Computed values

NaAgMn2Br6 [R3] by r2SCAN+U+rVV10 => atomic volume 26.2 Å³/atom
Gd$_{4}$Ni$_{13}$C$_{4}$ [Cmmm] by DFT-r2SCAN => atomic volume 12.8 Å³/atom
BaAg$_{2}$HfTeS$_{2}$Se [P1] by DFT-PBEsol => atomic volume 26.7 Å³/atom
Ga$_{3}$Bi$_{5}$ [C2/m] by r2SCAN+rVV10 => atomic volume 29.5 Å³/atom
K3ReH8 [I-42m] by DFT-r2SCAN => atomic volume 13.1 Å³/atom
Sb$_{4}$Te$_{3}$ [R$\bar{3}$m] by r2SCAN+rVV10 => atomic volume 32.2 Å³/atom [experiment: volume 31.50 Å³/atom (293 K, diffraction)]
NiCuAl$_{2}$ [P4/mmm] by BEEF-vdW => atomic volume 12.8 Å³/atom
ZrPt$_{2}$SSe$_{5}$ [P3m1] by rev-vdW-DF2 => atomic volume 21.8 Å³/atom
SnGeS3 [P-31m] by rev-vdW-DF2 => atomic volume 23.0 Å³/atom [experiment: SnGeS3 (P21/c): volume 24.47 Å³/atom (diffraction)]
KIn$_{2}$AcI$_{6}$ [R3] by r2SCAN+rVV10 => atomic volume 47.8 Å³/atom
Y$_{6}$RhSb$_{2}$ [P$\bar{6}$2m] by r2SCAN+rVV10 => atomic volume 27.1 Å³/atom
SrCaCu2F8 [I-4] by r2SCAN+U => atomic volume 13.6 Å³/atom
PdGaSn [R3m] by DFT-r2SCAN => atomic volume 19.1 Å³/atom
Sr$_{2}$Mn$_{2}$O$_{4}$Se [Pnma] by DFT-r2SCAN => atomic volume 17.0 Å³/atom
Rb$_{3}$Na(BO$_{3}$)$_{2}$ [P$\bar{3}$m1] by DFT-r2SCAN => atomic volume 17.3 Å³/atom
ZrTi$_{2}$Co$_{2}$ [Cmc2$_{1}$] by DFT-r2SCAN => atomic volume 15.6 Å³/atom
Sc6AlFeO2 [Fm-3m] by DFT-PBEsol => atomic volume 16.1 Å³/atom
HgTe [F$\bar{4}$3m], -1% strain applied along the [111] axis by rev-vdW-DF2 => atomic volume 36.9 Å³/atom [experiment: unstrained HgTe (F-43m): volume 33.70 Å³/atom (diffraction)]
AgSc2AsSe2 [I-4m2], +3% uniaxial strain along [100] by DFT-r2SCAN => atomic volume 27.8 Å³/atom
Zn$_{2}$SnGeP$_{4}$ [I$\bar{4}$] by DFT-r2SCAN => atomic volume 21.2 Å³/atom
silver copper tantalum telluride Ag₂CuTaTe₄ [P4̄2m], 6 GPa by r2SCANh => atomic volume 26.2 Å³/atom
NaLaNiCuAs2 [P3m1], 1 + 1 superlattice by DFT-HSE06 => atomic volume 20.5 Å³/atom
TiTaO$_{4}$ [I4$_{1}$md] by r2SCAN+U => atomic volume 11.4 Å³/atom
AcRuCoO6 [P312], -1% biaxial strain in the (10-10) plane by DFT-r2SCAN => atomic volume 13.0 Å³/atom